composition, source, cell volume [Å³]
"K3EuP2O8 (P21/m, 28 atoms per cell, diffraction)", experimental, 394.4
"AgGaS2 (chalcopyrite, I-42d, Z = 4, 298 K)", experimental, 340.2
"Ca2Al8PbO15 (Pnma, Z = 4, 296 K, diffraction)", experimental, 1335
"K4ZnAs2 (R-3m, hexagonal axes, Z = 3, 293 K, diffraction)", experimental, 770.1